DFT results

DFT-HSE06 predicts that valence-band holes in GeKS4Tb (P2_1, no. 4) has a Seebeck coefficient S at T = 900 K and doping concentration 1e+18 cm⁻³ of 704 uV/K, a Seebeck coefficient S at T = 900 K and doping concentration 1e+19 cm⁻³ of 506 uV/K, a Seebeck coefficient S at T = 900 K and doping concentration 1e+20 cm⁻³ of 310 uV/K and a Seebeck coefficient S at T = 900 K and doping concentration 1e+21 cm⁻³ of 134 uV/K.
DFT-r2SCAN gives ordered LaSb2O4Br0.5Cl0.5 (I4/mmm, no. 139) a unit-cell parameter a of 5.460 Å, a c-axis length of 18.24 Å, a mass per unit volume of 6.157 g/cm³ and a mean NN distance of 2.365 Å.
r2SCAN+D3(BJ) predicts that a 2D form of Mo2NbS2Se4 (Cm, no. 8) (number of layers: 1) has a mean NN distance of 2.479 Å, a separation of the outermost nuclei along the surface normal of 3.361 Å, a unit-cell parameter a of 3.328 Å and a unit-cell parameter b of 17.27 Å.
In the lab, EuKPSe4 (P21/m) shows a band gap of 1.88 eV. revPBE predicts that EuKPSe4 (P2_1/m, no. 11) has a calculated lowest direct bandgap of 0.14 eV.